{"formula": "Ag2CuIn", "sg": "P-6m2", "xc": "r2SCAN+D3(BJ)", "V/N [A^3/atom]": 17.1}
{"formula": "As2BaF12", "sg": "P-4m2", "xc": "r2SCAN+rVV10", "V/N [A^3/atom]": 15.8}
{"formula": "CoLi3MoO5", "sg": "P-1", "xc": "r2SCAN+U", "V/N [A^3/atom]": 9.2}
{"formula": "H3MnRb", "sg": "P6_3/mmc", "xc": "r2SCAN+rVV10", "V/N [A^3/atom]": 14.0}
{"formula": "F4LuNa", "sg": "I4/mcm", "xc": "r2SCAN meta-GGA", "V/N [A^3/atom]": 12.7}
{"formula": "BaBiMgSn", "sg": "I4/mmm", "xc": "r2SCAN+rVV10", "V/N [A^3/atom]": 33.4}
{"formula": "HfTaVC2", "sg": "R3m", "xc": "GGA-PBEsol", "V/N [A^3/atom]": 12.2}
{"formula": "HgI6Te", "sg": "P1", "xc": "GGA-PBE", "V/N [A^3/atom]": 49.4}
{"formula": "A15 SbV3", "sg": "Pm-3n", "xc": "rev-vdW-DF2", "V/N [A^3/atom]": 14.7, "experimental value": "volume 14.71 Å³/atom (diffraction)"}
{"formula": "BBaFeO4", "sg": "P31c", "xc": "r2SCAN+U", "V/N [A^3/atom]": 13.4}
{"formula": "AlCaRhSi2", "sg": "P4/nmm", "xc": "GGA-PBE", "V/N [A^3/atom]": 17.9}
{"formula": "O2Sn", "sg": "Cc", "xc": "MACE-MPA-0 (machine-learned potential)", "V/N [A^3/atom]": 23.1, "experimental value": "O2Sn (P42/mnm): volume 11.91 Å³/atom (diffraction)"}
{"formula": "F6NaSb", "sg": "Fm-3m", "xc": "r2SCAN meta-GGA", "V/N [A^3/atom]": 17.7, "experimental value": "volume 17.13 Å³/atom (diffraction)"}
{"formula": "B4GaMo2Sc", "sg": "P-6m2", "xc": "r2SCAN meta-GGA", "V/N [A^3/atom]": 10.9}
{"formula": "ZnF2", "sg": "I-42d", "xc": "r2SCAN meta-GGA", "V/N [A^3/atom]": 23.5, "experimental value": "ZnF2 (P42/mnm): volume 11.56 Å³/atom (293 K, diffraction)"}
{"formula": "AsIn2Sb", "sg": "P3m1", "xc": "GGA-PBEsol", "V/N [A^3/atom]": 31.4}